DFT results

- MgMoN2 (space group P63/mmc): r2SCAN meta-GGA entropy at 298.15 K 48.56 J/(mol K)
- tetragonal platinum(II) sulfide (PtS): PET-OMAD-S (machine-learned potential) entropy at 298.15 K 59.38 J/(mol K) [lab value: standard entropy 55.1 J/(mol K) (298 K)]
- rutile MgF2 (space group P42/mnm): DFT (PBEsol) entropy at 298.15 K 57.66 J/(mol K) [lab value: standard entropy 57.24 J/(mol K) (sellaite, 298 K)]
- tetragonal lanthanum fluoride selenide (LaSeF): DFT (PBEsol) entropy at 298.15 K 101.34 J/(mol K)
- delafossite AgAlO2 (space group R-3m): PET-OMAD-S (machine-learned potential) entropy at 298.15 K 72.08 J/(mol K)
- TiMo₃ intermetallic (space group P4/mmm): DFT (PBEsol) entropy at 298.15 K 113.16 J/(mol K)
- rubidium lithium selenide (RbLiSe) (space group P4/nmm): PET-OMAD-S (machine-learned potential) entropy at 298.15 K 113.79 J/(mol K)
- magnesium strontium sulfide (Mg₂SrS₃) (space group P3̄m1): r2SCAN meta-GGA entropy at 298.15 K 171.42 J/(mol K)
- InSiCN (space group P3m1): PET-OMAD-S (machine-learned potential) entropy at 298.15 K 62.40 J/(mol K)
- δ′-niobium nitride (NbN): r2SCAN meta-GGA entropy at 298.15 K 30.80 J/(mol K) [lab value: NbN (phase not stated): standard entropy 8.25 cal/(mol K) (298 K)]
- L11 PdPt: DFT (PBEsol) entropy at 298.15 K 76.20 J/(mol K)
- B₄P₂AsSb (space group P4̄m2): DFT (PBEsol) entropy at 298.15 K 113.52 J/(mol K)
- 4H-silicon carbide (SiC), started as P63mc: r2SCAN meta-GGA entropy at 298.15 K 16.270 J/(mol K) [lab value: SiC (phase not stated): standard entropy 16.61 J/(mol K) (298.15 K)]
- lanthanum fluorosulfide (LaSF) (space group P4/nmm): PET-OMAD-S (machine-learned potential) entropy at 298.15 K 98.94 J/(mol K)
- ordered Sc₀.₈In₀.₂N (space group I4/m): r2SCAN meta-GGA entropy at 298.15 K 33.96 J/(mol K)
- cadmium aluminum bismuth sulfide (CdAlBiS) (space group R3m): PET-OMAD-S (machine-learned potential) entropy at 298.15 K 153.48 J/(mol K)
- potassium lithium sulfide (KLiS) (space group P4/nmm): DFT (PBEsol) entropy at 298.15 K 86.82 J/(mol K)
- BaAl2Te4 (space group I422): PET-OMAD-S (machine-learned potential) entropy at 298.15 K 298.27 J/(mol K)
- Al₃As₂Sb (space group P3m1): DFT (PBEsol) entropy at 298.15 K 179.22 J/(mol K)
- magnesium lanthanum copper phosphide (MgLaCuP₂) (space group P3m1): DFT (PBEsol) entropy at 298.15 K 152.15 J/(mol K)
- CsBr (space group P63/mmc), started as P63/mmc: PET-OMAD-S (machine-learned potential) entropy at 298.15 K 117.24 J/(mol K) [lab value: CsBr (Pm-3m): standard entropy 113.1 J/(mol K) (298.15 K, evaluated compilation)]
- barium copper antimonide (BaCuSb) (space group P6̄m2): r2SCAN meta-GGA entropy at 298.15 K 132.87 J/(mol K)
- beryllium oxide (BeO) (space group P4₂/mnm): DFT-LDA entropy at 298.15 K 14.114 J/(mol K) [lab value: BeO (hexagonal, P63mc): standard entropy 3.37 cal/(mol K)]
- tantalum nickel silicide (TaNiSi₄) (space group R3̄m): DFT (PBEsol) entropy at 298.15 K 150.12 J/(mol K)